DFT results

We ran HSE06 on S7Sb2Ta2 (space group Imm2) and found that its computed minimum direct band gap is 0.99 eV, its computed band gap with SOC is 0.63 eV and its computed SOC-corrected minimum direct gap is 0.93 eV.
We ran r2SCAN on Li8SSb2 (space group Immm) and found that its m*_DOS (electrons) is 0.47 mₑ, its effective DOS Nc (T = 300 K) is 8.1e+18 per cm³, its energy difference between the first and second conduction bands is 1.80 eV, its effective mass of holes is 0.51 mₑ, its effective hole mass for density of states calculations is 1.5 mₑ and its NV (300 K) is 4.7e+19 per cm³.
When BeGaI3 (space group Ama2) is calculated with r2SCAN+rVV10, the Be-site Vzz is -0.33 ×10²¹ V/m², the EFG asymmetry (Be) is 0.31, the magnitude of e²qQ/h at the Be site is 0.418 MHz, the Be NQR frequency ν_NQR (highest line) is 0.212 MHz, the Ga-site Vzz is -1.22 ×10²¹ V/m² and the EFG asymmetry (Ga) is 0.45.
When H9KNaRe (space group Pnma) is calculated with r2SCAN, the number of electrons in occupied 3p states per K atom is 6.0, the mean energy of the filled potassium 3p states measured from the valence band edge is -11.10 eV, the number of electrons in occupied 5d states per Re atom is 6.1, the mean energy of the filled rhenium 5d states measured from the valence band edge is -1.16 eV, the number of electrons in occupied 1s states per H atom is 1.2 and the mean energy of the filled hydrogen 1s states measured from the valence band edge is -1.18 eV.
When AlCuGa2H3NSSe5Zn (space group Pmn21) is calculated with rev-vdW-DF2, the formation energy is -0.53 eV atom⁻¹.
When Ca3Co2O6 (space group C2/c) is calculated with r2SCAN+U, the elastic stiffness constant C44 is 65.9 GPa, the elastic stiffness constant C55 is 107 GPa, the elastic stiffness constant C66 is 53.4 GPa, the elastic stiffness constant C15 is 33.3 GPa, the elastic stiffness constant C25 is -11.8 GPa and the elastic stiffness constant C35 is 8.0 GPa.
We ran LDA on cubic boron nitride and found that its average volume per atom is 5.7 Å³ per atom. In the lab, it shows a volume of 5.91 Å³/atom (diffraction).
We ran PBEsol on CHfN2Ti3 (space group Imm2) and found that its θD from elastic constants is 601.1 K.
We ran r2SCAN on MoNbO6Rb (space group P3) and found that its hull distance is 47 meV atom⁻¹, its atomisation energy per atom is 5.77 eV atom⁻¹ and its crystal density is 4.10 g/cm^3.
When the point defect Co_{Zn} in Ag2SiTe4Zn (space group I-4) (in the growth regime where the defect forms most readily) is calculated with r2SCAN+rVV10 with HSE06 band edges, the defect formation energy ΔHD,q (q = +2, EF = EV) is 1.51 eV, the defect formation energy ΔHD,q (q = +1, EF = EV) is 0.74 eV, the defect formation energy ΔHD,q (q = 0, EF = EV) is 0.67 eV, the defect formation energy ΔHD,q (q = -1, EF = EV) is 1.73 eV and the defect formation energy ΔHD,q (q = -2, EF = EV) is 3.86 eV.
When MnN2Zn (space group P1) is calculated with r2SCAN, the crystal density is 5.51 g/cm^3, the signed distance to the hull of all other phases (positive above) is 83 meV atom⁻¹, the atomisation energy per atom is 3.79 eV atom⁻¹ and the Fermi-level density of states is 0.14 per eV per atom.
We ran r2SCAN+rVV10 on RbNaTl2Cl4 (space group P2/m) and found that its hull distance is 58 meV atom⁻¹, its atomisation energy per atom is 3.15 eV atom⁻¹, its crystal density is 4.50 g/cm^3 and its formation energy E_f calculated with spin–orbit coupling (SOC) is -1.612 eV atom⁻¹.